Simulation summary

Within GGA-PBEsol, 9R-ZnS [R3m] is found to have a volume of 19.2 Å³ per atom. As measured, ZnS (P63mc) has a volume of 19.81 Å³/atom (diffraction). CaPdIn4 [Pmma] was studied in r²SCAN, where its calculated band gap equals 0.00 eV. Within r²SCAN, Au2PtIn [I-4m2, No. 119] is found to have a mean Bader charge (Au) of -0.28 e, a mean Bader charge (Pt) of -0.46 e and a mean Bader charge (In) of 1.02 e. CdMnH2F8 [C2/m, No. 12] was studied in HSE06, where its calculated band gap equals 5.05 eV. YRh2Pt3 [Cmmm, No. 65] was studied in r²SCAN, where its permittivity at 633 nm (ε1) equals -13 and its permittivity at 633 nm (ε2) equals 22. Within r²SCAN, ordered Hf1.5Zr0.5C [R-3m, No. 166] is found to have a density of 10.78 g/cm³, an energy above competing phases of 16 meV/atom, a cohesive energy of 7.43 eV/atom and a states at Fermi level of 0.30 per eV per atom. H_i in rhombohedral boron monosulfide was studied in r2SCAN+rVV10 with HSE06 band edges, where its zero phonon line (hole capture at charge 0) equals 1.57 eV and its relaxation energy (hole capture at charge 0) equals 1.79 eV. The (3 1 1) surface of BeIn2SnAs2P2 [Fmm2, No. 42] was studied in r²SCAN, where its surface energy equals 0.78 J/m². IrZn3 [I4/mmm, No. 139] was studied in r²SCAN, where its unscreened plasma energy of free electrons equals 5.43 eV, its lowest plasmon equals 15.94 eV, its sunlight absorbed by an opaque piece equals 46 %, its daylight through a 10 nm film equals 34 %, its width of hyperbolic range equals 0.00 eV and its mean interband ε2 from 800 to 2500 nm equals 21. Within r²SCAN, Dy3FeGaS7 [P63] is found to have a rms displacement at 298 K (S, c) of 0.089 Å and a rms displacement at 298 K (S, perpendicular to c) of 0.090 Å. Within r2SCAN+rVV10 with HSE06 band edges, Mg on Sm's site in CsSmSiS4 [P212121] (remark: 4f levels left out) is found to have a transition level above valence band (+1/-1) of 1.14 eV and a transition level below conduction band (+1/-1) of 2.68 eV. Within r2SCAN+D3(BJ), TiSe2 [P63mc] (+1.6% biaxial strain in the (0001) plane, other dimensions held) is found to have a lowest optical phonon at the zone centre (negative if imaginary) of 20.73 cm⁻¹. Within r²SCAN, PrAgGe [P63mc, No. 186] is found to have a volume of 23.2 Å³ per atom. KAgO2 [C2/c, No. 15] was studied in GGA-PBEsol, where its volume equals 19.6 Å³ per atom. Within r2SCAN with HSE06 band edges, V_Sc in Ba3Sc4O9 [R-3m, No. 166] (6c lattice site at (0, 0, 0.28) in reduced coordinates) (remark: further charges may be stable) is found to have a unpaired electrons (charge +3) of 0.00, a unpaired electrons (charge +2) of 1, a unpaired electrons (charge +1) of 0.00 and a unpaired electrons (charge -3) of 0.00. Within HSE06 + SOC, electrons in Ge7Si25 [P1] is found to have a highest power factor over relaxation time (300 K) of 14 ×10¹⁰ W/(m K² s), a highest power factor over relaxation time (600 K) of 34 ×10¹⁰ W/(m K² s) and a highest power factor over relaxation time (900 K) of 56 ×10¹⁰ W/(m K² s). Within r²SCAN, Rh3In2Sn2 [R-3m, No. 166] is found to have an interband ε2 (3 eV) of 11 and an interband ε2 (5 eV) of 11. Within r2SCAN+rVV10, a BeO(11-20) (P63mc)/MgAl2C2(10-11) (P-3m1) junction is found to have a work of separation of 1.19 J/m², a shortest distance across of 1.81 Å and an interface dipole of 0.243 eV. Within r2SCAN+U, monoclinic LiV2(PO4)3 is found to have a net magnetic moment of 0.11 μB per atom. Within LDA, ZrNi2P2 [P-3m1] (remark: doubtful: the average over energy may be far from the value at the Fermi level itself, and can even change the other way) is found to have a density of states within about 0.2 eV of the Fermi level of 0.707 states/eV per atom. Ca3Mg2Cu2P4 [P-3m1, No. 164] was studied in evGW0@r2SCAN, where its calculated band gap equals 1.07 eV. Within r²SCAN, Ca8Au2Al [C2/m, No. 12] is found to have a mean Bader basin volume (Ca) of 19.5 Å³, a mean Bader basin volume (Au) of 62.1 Å³ and a mean Bader basin volume (Al) of 71.2 Å³. Within r²SCAN, Sr2Pt4CuGe3 [P-4m2, No. 115] is found to have a field gradient Vzz (Sr) of 0.77 ×10²¹ V/m², a field gradient's asymmetry (Sr) of 0.85, a quadrupole coupling size (Sr) of 5.71 MHz, a highest NQR line (Sr) of 0.893 MHz, a field gradient Vzz (Cu) of 0.97 ×10²¹ V/m² and a field gradient's asymmetry (Cu) of 0.00. Within r²SCAN, LaPd2As2 [I4/mmm] is found to have a mean on site force constant (La) of 78 N/m, a mean on site force constant (Pd) of 61 N/m and a mean on site force constant (As) of 120 N/m.